First-principles data

zinc-blende GaP (F-43m)
functional: PET-OMAD-S (machine-learned potential)
bulk modulus K: 79 GPa
lab value: bulk modulus 88 GPa (293 K)

argentous oxide (Fd-3m)
functional: GGA-PBE
density ρ: 8.62 g/cm^3
E_hull (compound itself excluded from the hull): 191 meV per atom
cohesive energy (E_coh): 2.62 eV atom⁻¹
DOS at the Fermi level: 0.76 per eV per atom
lab value: Ag2O (Pn-3m): cohesive energy 849.32 kJ/mol (enthalpy of atomisation at 298 K); Ag2O (cubic, Pn-3m): density 7.2 g/cm³ (298 K)

thorium hexaboride (Pm-3m)
functional: GGA-PBEsol
room-temperature resistivity: 6 uOhm cm

wurtzite zinc(II) sulfide
functional: mBJ
calculated smallest valence-to-conduction band gap at the same k-point: 3.894 eV
lab value: band gap 3.91 eV (2H, 2 K, gap at Gamma)

NaNiF3 (Pm-3m)
functional: r²SCAN+U
calculated direct band gap: 5.11 eV

Ba₂SrY₄O₉ (R3)
functional: r²SCAN, from the elastic constants
polycrystalline P-wave velocity VP: 5.85 km s⁻¹
S-wave velocity VS of the polycrystalline aggregate: 3.09 km s⁻¹
elastic Debye temperature: 400 K

KCoO₂ (Pna2₁)
functional: r²SCAN+U
density ρ: 3.53 g/cm^3
E_hull (compound itself excluded from the hull): 29 meV per atom
lab value: KCoO2 (tetragonal, P4/nmm): density 3.65 g/cm³ (powder, directly measured, not X-ray density)

orthorhombic lanthanum scandium oxide
functional: r²SCAN+rVV10
volume: 13 Å^3/atom
lab value: volume 13.31 Å³/atom (diffraction)

CHAsO (Pmn2₁)
functional: optB86b-vdW
volume: 11 Å^3/atom

NiCu₃ (P-6m2)
functional: GGA-PBE
N(E) within ~0.2 eV of EF: 0.506 states/eV per atom
mean carrier speed at the Fermi energy: 5.512 10⁵ m/s

RbMn₃Co₂In₆ (P6/mmm), double counting: fixed, kelvin: 600
functional: PBEsol+DMFT at 600 K with a fixed double counting
spectral weight on magnetic ions normalised to the total at the poorer edge of the DMFT energy gap, assigned 0 if there is no gap or a broad band sets it: 0.0 %

CoSeS (Pmn2₁)
functional: r²SCAN
E_f: -0.4 eV atom⁻¹

L10 PtZn, at a pressure of 7.5 GPa
functional: optB88-vdW
lowest optical-branch frequency at the BZ center (negative for an imaginary mode): 163.4 1/cm

rock-salt LiCl (Fm-3m), -1.5% biaxial strain in the (110) plane
functional: r²SCAN
density ρ: 2.181 g/cm^3
mean NN distance: 2.507 angstrom
smallest first-neighbour distance of chlorine: 2.507 angstrom
distance from Cl to its farthest first-shell neighbor: 2.537 angstrom
out-of-plane strain ε⊥ for the (110) orientation: 0.830 %
lab value: unstrained LiCl (Fm-3m): density 2.068 g/cm³ (single crystal, 295 K)

W3Mo5N8 (P-3m1), -2% biaxial strain in the (0001) plane
functional: r²SCAN
remark: doubtful
ΔE vs. the undeformed cell: 21.02 meV per atom

Li₂CaS₂ (P-3m1)
functional: r²SCAN+rVV10
dimensionless Fröhlich parameter α (electrons): 2.00
binding energy of the large electron polaron: 101.2 meV
Fröhlich coupling constant for holes: 2.08
large-polaron binding energy Ep (holes): 104.8 meV
static dielectric constant used in the polaron calculation: 8.6
average LO phonon energy: 49 meV

MgZnO2 (P3m1), -1% uniaxial strain along [0001]
functional: GGA-PBEsol
remark: without LO-TO splitting
highest-frequency Γ mode without LO–TO splitting: 538 1/cm

RbBaCoH₆ (F-43m)
functional: r²SCAN
density ρ: 3.79 g/cm^3
E_hull (compound itself excluded from the hull): -33 meV per atom
cohesive energy (E_coh): 2.84 eV atom⁻¹

GaSnO(BO₃) (Pnma)
functional: r²SCAN+rVV10
E_f: -2.1 eV atom⁻¹

wurtzite ZnO (P63mc), at 7.5 GPa
functional: GGA-PBE
volume: 12 Å^3/atom
lab value: ZnO (P63mc) at ambient pressure: volume 11.80 Å³/atom (diffraction)

TlSbP₂S₆ (P2₁)
functional: r²SCAN+rVV10
density ρ: 3.98 g/cm^3
E_hull (compound itself excluded from the hull): -21 meV per atom
cohesive energy (E_coh): 3.46 eV atom⁻¹

Zn₃STe₂ (I-4m2)
functional: GGA-PBEsol
remark: doubtful
average ε∞: 8.366
isotropic average of the lattice thermal conductivity tensor at room temperature: 9.692 W/m·K
κph(300 K) perpendicular to the c axis: 10.65 W/m·K
average κL at room temperature (isotopically pure): 10.06 W/m·K
long-wavelength index of refraction (isotropic average): 2.892

Cs₂CdSeSO₆ (R3m)
functional: GGA-PBEsol
bulk modulus K: 39 GPa

nickel(II) selenide (P4/nmm), nanosheet, number of layers: 1
functional: PBE+D3(BJ)
remark: doubtful
cleavage energy: 0.9 J m-2

yttrium oxide bromide (P4/nmm)
functional: r²SCAN
volume: 21 Å^3/atom

AgRu₃ (Pm-3m)
functional: r²SCAN
calculated energy gap: 0.0 eV

V2Br5Cl (Fdd2), double counting: following, kelvin: 600
functional: PBEsol+DMFT at 600 K, paramagnetic
Eg (DMFT, paramagnetic): 0.3 eV
DMFT long-time local moment along one axis in the paramagnetic state, maximum over sites: 2.1 μ_B
largest equal-time local moment along one axis in DMFT: 2.31 μ_B

dibarium nitride (R-3m), (0001)-plane biaxial strain: +1.2%
functional: GGA-PBEsol
volume: 34 Å^3/atom
lab value: unstrained Ba2N (R-3m): volume 35.03 Å³/atom (293 K, diffraction)

GeSi7 (I-42m)
functional: PBE0@PBE
calculated energy gap: 1.6 eV

Ba2MgPuO6 (Fm-3m)
functional: r²SCAN
volume: 15 Å^3/atom

tribasic sodium phosphate (R3c)
functional: r²SCAN
E_f: -2.3 eV atom⁻¹
lab value: Na3PO4 (tetragonal, P-421c): formation enthalpy -1917 kJ/mol, or -2.484 eV/atom (298 K)

Y2PBr2 (P-3m1)
functional: r²SCAN
phonon-limited resistivity along the most conductive direction at room temperature: 21.63 uOhm cm
ratio of the largest to the smallest principal resistivity: 89.98
ρph(77 K) from Ziman's formula with r2SCAN: 4.96 uOhm cm
r2SCAN phonon-limited TCR at room temperature: 0.367 % per K
τ_Drude (300 K, r2SCAN): 14.0 fs
Drude plasma frequency calculated with r2SCAN: 3.29 eV